formula, symmetry, functional, remark, result, measured
Sr2Zn2O2SeS, P3m1, r2SCAN, -, highest phonon frequency 611 cm-1; highest longitudinal phonon frequency at gamma 611 cm-1; mean phonon frequency 215 cm-1; Debye temperature of the mean phonon frequency 412 K; widest phonon gap 112 cm-1; zero point energy 39.9 meV/atom, -
Sr2CaSe3, "Immm, #71", r2SCAN+rVV10, -, highest phonon frequency 236 cm-1; highest longitudinal phonon frequency at gamma 236 cm-1; mean phonon frequency 130 cm-1; Debye temperature of the mean phonon frequency 250 K; widest phonon gap 0 cm-1; zero point energy 24.2 meV/atom, -
BaTiSi3O9, "P-6c2, #188", r2SCAN, -, highest phonon frequency 1135 cm-1; mean phonon frequency 480 cm-1; Debye temperature of the mean phonon frequency 921 K; widest phonon gap 111 cm-1; zero point energy 89.2 meV/atom; isochoric specific heat at 298 K 0.553 J/(g K), -
Mo5B3, "I4/mcm, #140", r2SCAN, -, highest phonon frequency 630 cm-1; mean phonon frequency 317 cm-1; Debye temperature of the mean phonon frequency 609 K; widest phonon gap 73 cm-1; zero point energy 59.0 meV/atom; isochoric specific heat at 298 K 0.314 J/(g K), -
Pr3RuO7, Amm2, r2SCAN, -, highest phonon frequency 719 cm-1, -
CaB2S4, "Pbcn, #60", r2SCAN, -, highest phonon frequency 1003 cm-1; mean phonon frequency 351 cm-1; Debye temperature of the mean phonon frequency 673 K; widest phonon gap 283 cm-1; zero point energy 65.3 meV/atom; isochoric specific heat at 298 K 0.704 J/(g K), -
Cu2SiS3, "Fdd2, #43", r2SCAN, -, highest phonon frequency 582 cm-1; highest longitudinal phonon frequency at gamma 582 cm-1; mean phonon frequency 242 cm-1; Debye temperature of the mean phonon frequency 464 K; widest phonon gap 48 cm-1; zero point energy 45.0 meV/atom, -
Ba2CuTeO6, "I4/mmm, #139", r2SCAN, -, highest phonon frequency 696 cm-1; mean phonon frequency 293 cm-1; Debye temperature of the mean phonon frequency 563 K; widest phonon gap 41 cm-1; zero point energy 54.5 meV/atom; isochoric specific heat at 298 K 0.365 J/(g K), -
BiSc2IrO8, Cmmm, r2SCAN, -, highest phonon frequency 759 cm-1; mean phonon frequency 364 cm-1; Debye temperature of the mean phonon frequency 698 K; widest phonon gap 0 cm-1; zero point energy 67.6 meV/atom; isochoric specific heat at 298 K 0.367 J/(g K), -
Ge3F8, "P21/c, #14", r2SCAN+rVV10, -, highest phonon frequency 679 cm-1; highest longitudinal phonon frequency at gamma 679 cm-1; mean phonon frequency 278 cm-1; Debye temperature of the mean phonon frequency 533 K; widest phonon gap 30 cm-1; zero point energy 51.7 meV/atom, -
half-Heusler MgPdSb, F-43m, r2SCAN, -, highest phonon frequency 232 cm-1; mean phonon frequency 150 cm-1; Debye temperature of the mean phonon frequency 288 K; widest phonon gap 62 cm-1; zero point energy 27.9 meV/atom; isochoric specific heat at 298 K 0.282 J/(g K), "Debye temperature = 282 K (polycrystal, calorimetric, low-temperature heat capacity)"
KCaVO4, "Cmcm, #63", r2SCAN, -, highest phonon frequency 962 cm-1; highest longitudinal phonon frequency at gamma 962 cm-1; mean phonon frequency 345 cm-1; Debye temperature of the mean phonon frequency 662 K; widest phonon gap 298 cm-1; zero point energy 64.1 meV/atom, -
CuCd2InS4, I-42m, r2SCAN, -, highest phonon frequency 322 cm-1; highest longitudinal phonon frequency at gamma 322 cm-1; mean phonon frequency 181 cm-1; Debye temperature of the mean phonon frequency 347 K; widest phonon gap 82 cm-1; zero point energy 33.6 meV/atom, -
NaMo2O2Cl6, "C2/m, #12", r2SCAN+U+rVV10, "may be too low, without LO-TO splitting", highest phonon frequency 630 cm-1, -
ordered Cd0.5Zn0.5Te, "R3m, #160", r2SCAN+rVV10, -, highest phonon frequency 195 cm-1; highest longitudinal phonon frequency at gamma 195 cm-1; mean phonon frequency 113 cm-1; Debye temperature of the mean phonon frequency 216 K; widest phonon gap 0 cm-1; zero point energy 21.0 meV/atom, -
beta-TeO2, "Pbca, #61", r2SCAN+rVV10, -, highest phonon frequency 773 cm-1; highest longitudinal phonon frequency at gamma 773 cm-1; mean phonon frequency 329 cm-1; Debye temperature of the mean phonon frequency 632 K; widest phonon gap 50 cm-1; zero point energy 61.3 meV/atom, "TeO2 (P43212): Debye temperature = 231.9 K (single crystal, 303 K, from elastic constants, resonant ultrasound elastic constants)"